DFT results

| Formula | Symmetry | Theory | Remark | Result | measured |
|---|---|---|---|---|---|
| Hf1 Si1 Zr1 | Fmmm | r2SCAN meta-GGA | - | energy above the convex hull 3 meV per atom; E_coh 6.38 eV/atom; Fermi-level density of states 0.43 per eV per atom; γ_band 3.03 mJ/(mol K²); mass per unit volume 8.70 g/cc; SOC-corrected formation energy -0.805 eV/atom | - |
| Ir3 Ni3 W2 | P-6m2 | PBEsol+DMFT | - | linear specific heat coefficient γ 15.744 mJ/(mol K²) | - |
| Cu1 Ir1 Rh2 Y4 | P4/mmm | r2SCAN meta-GGA | - | energy above the convex hull 41 meV per atom; E_coh 5.51 eV/atom; Fermi-level density of states 0.52 per eV per atom; γ_band 9.84 mJ/(mol K²); mass per unit volume 8.42 g/cc; SOC-corrected formation energy -0.707 eV/atom | - |
| As1 Fe1 S1 | Pmn2_1 | r2SCAN meta-GGA | - | energy above the convex hull 17 meV per atom; E_coh 3.85 eV/atom; Fermi-level density of states 0.09 per eV per atom; γ_band 0.63 mJ/(mol K²); mass per unit volume 6.14 g/cc | As1 Fe1 S1 (arsenopyrite, P21/c): density 6.07 g/cm³ (specific gravity) |
| Al4 Ir1 Pt1 Sc2 | Amm2 | r2SCAN meta-GGA | - | energy above the convex hull 40 meV per atom; E_coh 5.38 eV/atom; Fermi-level density of states 0.52 per eV per atom; γ_band 9.76 mJ/(mol K²); mass per unit volume 7.03 g/cc; SOC-corrected formation energy -0.973 eV/atom | - |
| dolomite-type SrSn(BO3)2 | - | r2SCAN meta-GGA | - | average atomic volume at 300 K 12.03 A^3/atom; density at 300 K 4.47 g/cc; static bulk modulus 110 GPa; incompressibility at 0 K 107 GPa; incompressibility at 300 K 106 GPa; Cp at 300 K 161 J/(mol K) | volume 11.82 Å³/atom (diffraction) |
| NiAl3 (Al → Sn substitution at 10 of 24 Al sites) | - | r2SCAN meta-GGA | it fails the test of stability | relative volume change upon formation from the pure elements -7.19 %; ΔHf -0.184 eV/atom; ΔE vs. competing phases 0.22 eV/atom | - |
| NbPtS2Se2 | Cm | PBEsol+DMFT | - | linear specific heat coefficient γ 9.144 mJ/(mol K²) | - |
| C49 HfGe2 | - | r2SCAN, quasi-harmonic to first order, at constant pressure, with the electrons' part, if any | - | r2SCAN-calculated heat capacity Cp at 300 K 72.9 J/(mol K) | - |
| CoAlGe | Pnma | r2SCAN meta-GGA | - | energy above the convex hull 133 meV per atom; E_coh 4.29 eV/atom; Fermi-level density of states 0.52 per eV per atom; γ_band 3.66 mJ/(mol K²); mass per unit volume 6.18 g/cc | - |
| Ba1 O6 Pt3 | Cmmm | PET-OMAD-S (machine-learned potential) | - | min. optical phonon freq. at Γ (imag. as negative) 69.03 cm-1; direction-averaged CLTE at 300 K 4.027 ppm/°C; Grüneisen parameter at 300 K 0.860; Cp(300 K) 193.2 J/(mol K); entropy at 298.15 K 211.3 J/(mol K) | - |
| C1 Sb1 Sc3 | Cmcm | r2SCAN meta-GGA | - | energy above the convex hull 35 meV per atom; E_coh 5.31 eV/atom; Fermi-level density of states 0.66 per eV per atom; γ_band 7.80 mJ/(mol K²); mass per unit volume 4.69 g/cc; SOC-corrected formation energy -0.860 eV/atom | - |